Simulation summary

compound	space group	system	theory	atomic volume [A^3/atom]	experimental value
rhombohedral NaNCO	R3m	(112̄0) biaxial strain, ε = -2%	vdW-DF	15	unstrained NaNCO (R3m): volume 13.93 Å³/atom (diffraction)
tetragonal ordered Mg₀.₅Zn₀.₅Se	P4̄m2	-	PBE	25	-
monoclinic GdCdAlTiO₆	Pc	-	r2SCAN+U	11	-
rhombohedral potassium tetrafluoroferrate(III) (KFeF₄)	R3m	-	r2SCAN	14	KFeF4 (Pmn21): volume 15.11 Å³/atom (diffraction)
NaTl2Cl3	I4/mmm	-	r2SCAN+rVV10	29	-
tetragonal RbCo₄O₈	I4/m	-	r2SCAN	10	-
NaBaAl2Si2	P-3m1	-	r2SCAN	26	-
CsNbI6	F-43m	-	r2SCAN+rVV10	46	-